With r2SCAN+U shifted to the HSE06 gap, we obtain for CrCs$_{2}$F$_{6}$ (space group Fm$\bar{3}$m, #225) an onset of direct absorption at 10 per μm of 5.33 eV, a direct absorption at 589 nm of 0.00 per μm and an efficiency of an ideal solar cell 0.5 μm thick by direct absorption of 0.4 %.

With r2SCAN+rVV10, we obtain for TbOAt (space group P4/nmm, #129) a nearest neighbours (Tb–O) of 2.26 Å and a nearest neighbours (Tb–At) of 3.44 Å.

Calculations on Al4BAs3Sb2 (space group R3m) (at 0.5 GPa) with r²SCAN yield a lowest optical phonon at the zone centre (negative if imaginary) of 43.16 cm⁻¹.

Calculations on KBrCl (space group C2/m, #12) with r2SCAN+rVV10 yield an elastic constant (C46) of 1.8 GPa.

Calculations on MnPd4Al (space group C2/m) with r²SCAN yield a plasma frequency of 4.85 eV, a rms Fermi velocity of 6.53 ×10⁵ m/s, a resistivity times mean free path of 14.4 ×10⁻¹⁶ Ω m², a lowest plasma frequency of 4.47 eV, a highest plasma frequency of 5.17 eV and a resistivity times mean free path along best axis of 12.3 ×10⁻¹⁶ Ω m².

With r2SCAN+rVV10, we obtain for C$_{5}$H$_{3}$AgO$_{3}$ (space group P2$_{1}$/c, #14) a calculated least direct gap of 2.97 eV.

With HSE06, we obtain for ZnHgCd$_{2}$S$_{4}$ (space group Cm, #8) a lowest optical phonon at the zone centre (negative if imaginary) of 33.93 cm⁻¹.

With r2SCAN shifted to the HSE06 gap, we obtain for TaBa$_{3}$N$_{3}$Cl$_{2}$ (space group P6$_{3}$cm, #185) a refractive index at long wavelengths of 2.12, an electronic permittivity of 4.51, a refractive index at 589 nm of 2.21, a birefringence at long wavelengths of 0.066, a birefringence at 589 nm of 0.069 and a Abbe number of 16.

With r²SCAN, we obtain for RuGaBiO$_{6}$ (space group P4$_{2}$nm, #102) a rms displacement along one axis at 0 K (Bi) of 0.027 Å, a rms displacement along one axis at 0 K (Ga) of 0.037 Å, a rms displacement along one axis at 0 K (Ru) of 0.029 Å and a rms displacement along one axis at 0 K (O) of 0.055 Å.

With r²SCAN, we obtain for Sc3Zr3RhTe2 (space group P-62m) a unscreened plasma energy of free electrons of 2.90 eV, a least unscreened plasma energy over polarisations of 1.76 eV, a lowest plasmon of 16.28 eV, a plasmonic quality −ε1/ε2 at 633 nm of 0.01, a sunlight absorbed by an opaque piece of 45 % and a daylight through a 10 nm film of 31 %.

With DD-RSH-CAM, we obtain for a V$_{\mathrm{S}}$ center in CuLa$_{3}$GeS$_{7}$ (space group P6$_{3}$, #173) (on the 6c site with fractional coordinates (0.11, 0.59, 0.73)) (remark: further charges may be stable) a transition level above valence band (+2/0) of 1.26 eV and a transition level below conduction band (+2/0) of 1.79 eV.

Calculations on Os$_{2}$FeSc (space group Fm$\bar{3}$m, #225) with r²SCAN yield a volume of 14.8 Å³/atom.

Calculations on Ca$_{2}$SrAs$_{2}$ (space group P$\bar{3}$m1, #164) with r2SCAN+rVV10 and r2SCAN yield a strongest infrared line of 212 cm-1, a strongest infrared line's intensity of 704 km/mol, a total infrared intensity of 1343 km/mol and a highest polar longitudinal frequency of 255 cm-1.

With LDA, we obtain for a neutral V$_{\mathrm{As}}$ center (next to 2 Ni, 2 Pd and 3 Zr) in Ni$_{3}$PdZr$_{3}$As$_{4}$ (space group Pm, #6) (33-atom cell, chemical potentials of the pure elements) (remark: doubtful: it includes the strain energy of another functional's geometry) a formation energy of 3.55 eV.

Calculations on Rb2Co2PdS4 (space group C2/m) with HSE06 yield a calculated band gap of 2.05 eV.

Calculations on ordered Mg$_{0.25}$Zn$_{0.75}$Te (space group I$\bar{4}$2m, #121) with G0W0 with spin-orbit coupling yield a calculated band gap of 2.57 eV. When Mg0.25Zn0.75Te (alloy, F-43m) is measured, the band gap is 2.4 eV (UV-vis-NIR transmittance).